Calculated properties

compound & symmetry & case & theory & remark & result & observed \\
\hline
YNi9In2 & R-3m & - & r2SCAN meta-GGA & - & formation energy from the elements -0.19 eV per atom & - \\
ordered Sr0.8Ca0.2O & I4/m & - & Boltzmann equation in r2SCAN & - & κL,max/κL,min at 300 K (r2SCAN, BTE) 1.03; worst-direction phonon thermal conductivity kph at 300 K (Boltzmann transport, r2SCAN) 6.40 W/(m·K); r2SCAN average phonon linewidth-to-frequency ratio at 300 K 3.6 %; mean κ_lat at T = 300 K obtained by solving the phonon Boltzmann equation with r2SCAN force constants 6.47 W/(m·K) & - \\
SrCuMg30O32 & P4/mmm & - & r2SCAN meta-GGA & - & density-of-states mass of conduction electrons 13 m_0; effective density of states in the conduction band at 300 K 1.1e+21 cm^-3; energy offset of the next same-spin conduction band 2.52 eV; density of states effective mass of holes 13 m_0; effective density of states for holes at T = 300 K 1.2e+21 cm^-3; ΔE to next VB (same spin) 0.53 eV & - \\
In4Au3 & C2/m & - & r2SCAN meta-GGA & - & imaginary part of the dielectric constant due to interband transitions at 0.5 eV 62; imaginary part of the dielectric constant due to interband transitions at 0.75 eV 32; imaginary part of the dielectric constant due to interband transitions at 1 eV 30; imaginary part of the dielectric constant due to interband transitions at 1.25 eV 33; imaginary part of the dielectric constant due to interband transitions at 1.5 eV 26; imaginary part of the dielectric constant due to interband transitions at 2 eV 25 & - \\
film of cubic SiGe(110) on tetragonal SrZnF4(001) & - & - & r2SCAN+rVV10 & - & ideal work of separation 1.01 J/m²; minimum interfacial distance 1.69 Å; interface dipole Δ 0.994 eV & - \\
InSiS3 & R-3 & - & r2SCAN+rVV10 & - & modulus of rigidity (G) 21 GPa; modulus of elasticity 53 GPa & - \\
(001)-oriented Pt5MgAs surface & P4/mmm & a half layer of As termination above 2 Pt & r2SCAN meta-GGA & - & isotropic part of the surface stress tensor (positive for tension) 1.8 N/m & - \\
Fe3Sn & P63/mmc & - & PBEsol+SOC & - & net magnetic moment μ 1.64 μB/atom & saturation moment per atom 1.7 μB (single crystal, 2 K, SQUID magnetometry) \\
(010)-oriented ZnBeAsI surface & Pna21 & - & HSE06, as a correction to r2SCAN+rVV10 & about 0.3 eV less on a face of like energy; a learned potential puts a cut that couldn't be used 0.06 J/m² lower & surface IP_HSE06 6.05 eV; surface electron affinity χ calculated with HSE06 3.02 eV & - \\
zircon-type hafnium silicate & - & Cl interstitial migration, 1+ charge state & RPA+ on r2SCAN's orbitals & The lowest form's or the saddle's largest moves, in the smaller cell and then in HSE06, add up to over 0.8 Å, so HSE06's value is less sure; this method missed its lab check & migration barrier along [0 0 1] 0.31 eV & - \\
cesium hexabromotantalate(V) (CsTaBr6) & R-3 & - & WC & - & formation energy from the elements -1.54 eV per atom & - \\
NpSc3Li4Te8 & R-3m & - & r2SCAN+rVV10 & - & net magnetic moment μ 0.25 μB/atom & - \\